DFT results

compound	symmetry	case	functional	result	experiment
rhombohedral Hg₃Zn₂Se₅	R3m	-	HSE	calculated E_g (direct) 0.414 eV	-
trigonal Mg₂SeI₂	P3̄m1	keeping the Mg₂SeBr₂ lattice	LDA	calculated E_g (direct) 3.012 eV	-
AuAsO4	C2/c	-	HSE	calculated E_g (direct) 3.758 eV	-
orthorhombic bismuth sodium titanate	Imm2	keeping the NaBiHf₂O₆ lattice	HSE	calculated E_g (direct) 4.418 eV	unstrained Bi0.5Na0.5TiO3 (rhombohedral perovskite, R3c): band gap = 3.3 eV
hexagonal RbLuO₂	P6₃/mmc	-	PBEsol0	calculated E_g (direct) 5.753 eV	-
trigonal Be₃Zn₃S₄Te₂	P3m1	-	HSE	calculated E_g (direct) 2.357 eV; directional harmonic mean hole mass ⟨1/m_h*⟩⁻¹ 0.367 mₑ	-
rhombohedral MgCd₄Se₅	R3m	biaxially strained by +2.4% in the (0001) plane, cell otherwise fixed	HSE	calculated E_g (direct) 1.609 eV; E(ε) − E(0) 11.30 meV/atom; mean in-plane stress (negative in compression) 2.520 GPa	-
half-Heusler ZrCoBi	-	+1% axial strain in the [110] direction	GGA-PBEsol	calculated E_g (direct) 1.706 eV	-